Simulation summary

Q: What does DFT-r2SCAN give for the Mn 2p core level of CaMn3V4O12 (C2/m) (reference: ferromagnetic MnP, in space group 62)?
A: The core-level binding energy referenced to the Fermi level is 639.82 eV, the chemical shift of the core level is 1.12 eV, the core-level shift excluding final-state screening is 0.56 eV and the core-hole screening contribution to the binding energy shift is 0.55 eV.

Task: estimate the r2SCAN+rVV10 result for the (20-3) surface of La3Pt4Al7 (C2/m).
Answer: specific surface energy 1.4 J/m2

Task: estimate the DFT-r2SCAN result for La2Rh3PtIn2 (P3m1).
Answer: average Bader charge of La 1.51 e, average Bader charge of Rh -0.86 e, average Bader charge of Pt -1.19 e and average Bader charge of In 0.37 e

Q: What does BEEF-vdW give for LiYbS2 (R-3m)?
A: The average volume per atom is 20 Å³ per atom.

Q: What does DFT-r2SCAN give for wulfenite (lead(II) molybdate)?
A: The static relative permittivity is 28.
In the lab, PbMoO4 (I41/a) shows a static permittivity of 34 (in the basal plane, 297.5 K).

Q: What does r2SCAN+rVV10 give for the O6 Sn3 W1(001) surface (#15) (O-terminated, with Sn beneath, from the bulk band edges)?
A: The surface electron affinity χ is 4.0 eV.

Q: What does DFT-r2SCAN give for MgAg3Ga3 (R-3)?
A: The density of electronic states g(E) within roughly 0.4 eV on either side of the Fermi level is 0.228 states/eV per atom.

Q: What does DFT-PBEsol give for WIrTiAl (F-43m)?
A: The lowest zone-center optical phonon frequency (negative if imaginary) is 98.34 cm⁻¹.

Q: What does DFT-HSE06 give for the Bi1 O4 Sc1(010) surface (#13) (terminated by 2 O, with Sc beneath, from the bulk band edges)?
A: The E_vac − E_VBM is 8.3 eV.

Q: What does DFT-r2SCAN give for Ge1 Mg6 Sn2 (#71) (remark: without LO-TO splitting)?
A: The maximum zone-center phonon frequency (no LO-TO splitting) is 278 cm⁻¹.

Q: What does DFT-r2SCAN give for Ca3 Ir1 N3 (#176)?
A: The ε1 at 633 nm is 4.8 and the imaginary part of the dielectric constant at a wavelength of 633 nm is 3.3.

Task: estimate the DFT-r2SCAN result for potassium hydrogen phosphoramidate (#14) (300 K).
Answer: lattice thermal conductivity along the a axis 2.1 W/m·K and b-axis lattice thermal conductivity 1.4 W/m·K

Q: What does DFT-r2SCAN give for SrMg3Si2 (C2/m)?
A: The F_vib(50 K) is 36 meV/atom, the F_vib(100 K) is 34 meV/atom, the F_vib(200 K) is 18 meV/atom, the F_vib(298 K) is -8 meV/atom, the F_vib(600 K) is -129 meV/atom and the F_vib(1000 K) is -349 meV/atom.

Q: What does r2SCAN+U give for Br12 Ce7 Ir1 (#148)?
A: The Drude plasma energy ħΩ_p is 0.38 eV, the rms band velocity at the Fermi level is 0.52 ×10⁵ m/s, the interconnect figure of merit ρλ is 239 ×10⁻¹⁶ Ω m², the smallest intraband plasma frequency is 0.30 eV, the plasma frequency along the direction where it is highest is 0.41 eV and the product of resistivity and electron mean free path along the most favourable axis is 239 ×10⁻¹⁶ Ω m².

Task: estimate the DFT-r2SCAN result for a neutral Y-site vacancy (VY) in N4 O3 Si3 Y2 (#113) (Y-rich conditions).
Answer: E_f 10.7 eV

Task: estimate the DFT-r2SCAN result for Ca1 Ge1 O5 Si1 (#15).
Answer: hull distance 0.0 meV/atom, atomization energy per atom 5.85 eV atom⁻¹ and density 4.24 g/cm^3

Q: What does r2SCAN+rVV10 give for As2 N1 S1 Sr6 (#14)?
A: The average atomic basin volume of strontium from Bader analysis is 22.1 Å3, the average atomic basin volume of arsenic from Bader analysis is 50.2 Å3, the average atomic basin volume of nitrogen from Bader analysis is 23.0 Å3 and the average atomic basin volume of sulfur from Bader analysis is 35.5 Å3.

Task: estimate the DFT-r2SCAN result for YRhPdSi2 (I-4m2).
Answer: modulus of the palladium nuclear quadrupole coupling e²Qq/h 25.4 MHz, highest Pd NQR frequency 7.61 MHz, main component Vzz of the EFG tensor at Si -0.84 ×10²¹ V/m² and Si-site field-gradient asymmetry parameter 0.46

Task: estimate the DFT-r2SCAN result for Os1 Ru1 Si3 (#60).
Answer: shear modulus 132 GPa and Young's modulus 333 GPa

Task: estimate the revPBE result for mercuric potassium cyanide (#227).
Answer: effective isotropic shear modulus μ 3.50 GPa, E (polycrystalline average) 9.60 GPa, isotropic Poisson ratio ν 0.370, C11 17.7 GPa, C12 9.6 GPa and C13 9.6 GPa

Task: estimate the DFT-r2SCAN result for Al2 Ba1 Pt3 (#191) (remark: metallic, and in good metals electrons carry most of the heat).
Answer: Pugh's ratio B/G 2.10, longitudinal sound velocity 4.31 km/s, transverse speed of sound 2.32 km/s, Debye sound velocity vD 2.59 km/s, Debye temperature 289 K and minimum lattice thermal conductivity 0.70 W/m·K

Q: What does DFT-HSE06 give for Ag4 Rh1 (#87) (-1.2% uniaxial strain parallel to [001])?
A: The lowest zone-center optical phonon frequency (negative if imaginary) is 103.9 cm⁻¹.

Task: estimate the DFT-r2SCAN result for Fe1 Ge2 Ti2 (#12).
Answer: Drude plasma energy ħΩ_p 1.99 eV, rms band velocity at the Fermi level 2.17 ×10⁵ m/s, interconnect figure of merit ρλ 29.4 ×10⁻¹⁶ Ω m², smallest intraband plasma frequency 1.78 eV, plasma frequency along the direction where it is highest 2.10 eV and product of resistivity and electron mean free path along the most favourable axis 26.6 ×10⁻¹⁶ Ω m²

Task: estimate the a dielectric-dependent hybrid+SOC result for the junction between β-Al0.75In0.25GaO3 and β-Al0.25Ga1.75O3 on β-Ga2O3(−201) (remark: this method failed a lab check: barrier for holes).
Answer: valence band offset ΔEv (positive if lower in β-Al0.25Ga1.75O3) 0.093 eV

Q: What does DFT-PBEsol give for MgCdZnS3 (P3m1) (remark: without LO-TO splitting)?
A: The maximum zone-center phonon frequency (no LO-TO splitting) is 366 cm⁻¹.

Q: What does DFT-r2SCAN give for Ti1 V3 (#129)?
A: The computed Eg is 0.0 eV.

Q: What does DFT-HSE06 give for calcium magnesium silicide (#186)?
A: The density of electronic states g(E) within roughly 0.2 eV on either side of the Fermi level is 0.043 states/eV per atom.

Q: What does DFT-r2SCAN give for CaLaZn2 (Fm-3m)?
A: The formation energy from the elements is -0.3 eV atom⁻¹.

Q: What does r2SCAN+U give for Fe3 Nb1 O24 P6 (#146)?
A: The magnetisation μ0M is 0.23 T and the spin polarization P at the Fermi energy is -100 %.

Task: estimate the r2SCAN+U result for Cr1 F6 Sr1 (#148).
Answer: single-crystal elastic constant C11 23.9 GPa, single-crystal elastic constant C12 1.3 GPa, single-crystal elastic constant C13 9.6 GPa, single-crystal elastic constant C33 38.4 GPa, single-crystal elastic constant C44 22.0 GPa and single-crystal elastic constant C14 -9.5 GPa

Task: estimate the DFT-r2SCAN result for In1 Y1 Zr2 (#123).
Answer: 5p-projected electron count per In site in the occupied bands 2.5 and indium 5p band centre (filled states only, Fermi level at zero) -2.03 eV

Task: estimate the r2SCAN+rVV10 result for monoclinic zinc diarsenide.
Answer: formation energy from the elements -0.2 eV atom⁻¹
When ZnAs2 (P21/c) is measured, the formation enthalpy is -73.61 kJ/mol (emf of a molten-salt cell).